Formula & Space group & System & Theory & Result & lab value \\
\hline
LaCuO3 & R-3c & -0.5% biaxial strain in the (0001) plane & SevenNet-0 (machine-learned potential) & volume 11.7 Å³ per atom & unstrained LaCuO3 (R-3c): volume 11.54 Å³/atom (diffraction) \\
BaCaTe$_{4}$ & P4/nbm & (100) surface, 10.3 Å slab & N12 & surface electron affinity 3.36 eV & - \\
Co2SnGe & P21/c & (001) surface, 5.4 Å film & GGA-PBEsol & surface energy 1.58 J/m² & - \\
MoSTe & R3m & - & r²SCAN+rVV10 & layer strain when freed 0.0 %; layer spacing in the crystal 6.55 Å; shortest contact between layers 3.73 Å & - \\